[DFT-PBEsol] MgPdGa (space group #107): volume = 15.7 Å³ per atom
[DFT-r2SCAN] Sr2CaWO6 (space group I4/m): volume = 13.8 Å³ per atom; vs lab value: Sr2CaWO6 (P21/c): volume 13.84 Å³/atom (293 K, diffraction)
[DFT-PBEsol] BaInGaTe4 (space group P-42m): volume = 35.0 Å³ per atom
[DFT-r2SCAN] CuZn2AlTe4 (space group #82): volume = 27.9 Å³ per atom
[DFT-r2SCAN] ZrAu6Al (space group #12): volume = 17.5 Å³ per atom
[DFT-r2SCAN] MnRhGe (space group P-62m): volume = 14.8 Å³ per atom; vs lab value: MnRhGe (Ima2): volume 14.71 Å³/atom (diffraction)
[DFT-r2SCAN] CaCu2Si (space group #160): volume = 18.3 Å³ per atom
[r²SCAN+U] Fe4Ti2O9 (space group #2): volume = 10.5 Å³ per atom
[DFT-PBEsol] Sr3CaSe8 (space group P2): volume = 27.2 Å³ per atom
[DFT-r2SCAN] Cu3TaTe3Se (space group #160): volume = 25.6 Å³ per atom
[DFT-HSE06] Hf3CoBi (space group #11): volume = 20.8 Å³ per atom
[DFT-PBEsol] Ga4CN2O (space group #121): volume = 11.8 Å³ per atom